DFT results

Sb₂Se₃ (P6₃mc, #186) | r2SCAN+rVV10 (remark: without LO-TO splitting) | highest optical phonon frequency at Γ 246 cm⁻¹ [experiment: Sb2Se3 (orthorhombic Pbnm, Pnma): highest zone-centre phonon 213.3 cm⁻¹ (single crystal, Raman spectroscopy)]
Re₂O₅ (P6/mmm, #191) | r2SCAN | volume per atom 19.4 Å³/atom
Ba₃Te₂O₉ (P6₃/mmc, #194) | r2SCAN, of the electrons alone, at long wavelengths | refractive index (RI) 1.829 | birefringence magnitude 0.070
AlSrSiH (P3m1, #156), temperature: 300 | PET-OMAD, anharmonic (SCPH), static frequency at 300 K, on a structure that the potential relaxed and DFT didn't | static frequency of the lowest-lying zone-centre optic mode at room temperature by SCPH with a machine-learning interatomic potential 152 cm⁻¹
ZnPtSr₂As₂ (Pmmn, #59) | PBE | volumetric mass density 6.67 g/cm³ | decomposition energy ΔE_d (compound minus competing phases) 15 meV atom⁻¹ | E_coh 3.56 eV/atom | DOS at E_F 0.13 per eV per atom
Tm₂Ge₂O₇ (C2/m, #12) | r2SCAN | decomposition energy ΔE_d (compound minus competing phases) 32 meV atom⁻¹
Cd3HgZn2Te6 (P3m1), at 6 GPa | PBE | m_h* (harmonic average over directions) 0.183 mₑ
NiTm₃Ge₅ (R32, #155) | PBE | volumetric mass density 8.71 g/cm³ | decomposition energy ΔE_d (compound minus competing phases) 113 meV atom⁻¹ | DOS at E_F 0.44 per eV per atom
K4ZnP2 (R-3m) | r2SCAN+rVV10 | volumetric mass density 2.01 g/cm³ | decomposition energy ΔE_d (compound minus competing phases) -60 meV atom⁻¹ | E_coh 2.30 eV/atom
ScLiSiAs (P4/nmm, #129) | r2SCAN | volumetric mass density 3.78 g/cm³ | decomposition energy ΔE_d (compound minus competing phases) 162 meV atom⁻¹ | E_coh 4.07 eV/atom | DOS at E_F 0.30 per eV per atom
PtNa₂H₄ (I4/mmm, #139) | the Bethe-Salpeter equation (on r2SCAN's bands) | S_1 exciton binding energy (BSE) 0.699 eV | energy offset ΔE of the lowest optically bright exciton from the lowest singlet state 0.000 meV | total oscillator strength density of the lowest-lying bright exciton 1.86 per nm³ | oscillator strength f of the lowest-energy bright exciton, maximized over light polarization 5.6 per nm³ | E(S_1) − E(T_1) 796.1 meV
GeSbTe₃ (R-3, #148) | r2SCAN+D4 | conduction-band density of states effective mass 0.13 mₑ | closest approach in energy of the next band to the lowest conduction band in the vicinity of the CBM 0.82 eV | lightest principal electron mass 0.10 mₑ | electron effective mass in the heaviest direction 0.27 mₑ | CB to CB+1 separation ΔE at the CBM k-point 0.92 eV | hole density-of-states effective mass 2.01 mₑ
CoScSi (Pnma, #62) | r2SCAN | volume per atom 14.5 Å³/atom
Tc₂Ru₂Ca₃O₁₂ (P1, #1) | r2SCAN | maximum on-site magnetic moment 1.26 Bohr magnetons | μ_0M 0.00 T
ZrMnI₆ (P-31c, #163) | r2SCAN+U+rVV10 | maximum on-site magnetic moment 4.61 Bohr magnetons | μ_0M 0.00 T | energy of the lowest non-ferromagnetic order relative to the ferromagnetic state -1 meV per magnetic atom
GaP–GaAs alloy (40% GaAs) doped with Mg to 10^18 cm⁻³, grown at 1000 °C, anion share 0.77 and a hydrogen partial pressure of 10^−4 bar, with a post-growth anneal at 600 °C | VASP (PBEsol) | log10 of the free hole concentration p in cm⁻³ 17.91 | decimal logarithm of the solubility in atoms per cubic centimetre 19.65 | supersaturation in energy terms -0.561 eV
Al₄Fe₈Th (I4/mmm, #139) | r2SCAN | volumetric mass density 7.03 g/cm³ | decomposition energy ΔE_d (compound minus competing phases) 25 meV atom⁻¹ | E_coh 4.64 eV/atom | DOS at E_F 0.41 per eV per atom
PtRhMo₂ (P4mm, #99) | PBEsol | softest optical mode frequency at q = 0 (negative if unstable) 79.81 cm⁻¹ | ρ_ph(300 K) in the ab plane 10.39 μΩ-cm | c-axis electron-phonon resistivity at room temperature 21.49 μΩ-cm | λ 0.474 | electron mean free path at room temperature 9.137 nm
Zn₄MgPm (F-43m, #216) | r2SCAN | formation energy -0.25 eV/atom
CaSrSi (Pnma, #62), gap: HSE06, wavelength: 589, thickness: 500 | an independent-particle absorption spectrum (r2SCAN, shifted to HSE06's gap) | calculated blueshift of the optical absorption onset from the electronic band gap 0.03 eV | difference in optical absorption threshold between polarizations 0.74 eV | α(589 nm) 50.49 per μm | maximum theoretical power conversion efficiency (PCE) of a solar absorber layer 500 nm thick 26.4 % | n at 589 nm 4.31 | birefringence Δn at 589 nm 0.887
ZnLiP (F-43m, #216) | DD-r2SCANH with spin-orbit coupling | calculated energy gap 2.06 eV [experiment: band gap 2.04 eV (half-Heusler)]
zinc-blende GaP (F-43m), -1.2% biaxial strain in the (001) plane | revPBE | m_h* (harmonic average over directions) 0.225 mₑ [experiment: unstrained GaP (cubic, F-43m): hole mass 0.6 m_e]
InSb₂Te (R-3m, #166) | r2SCAN | volume per atom 35.4 Å³/atom
NiB2S2 (P-6m2), no spin | PBE | bulk modulus B 141 GPa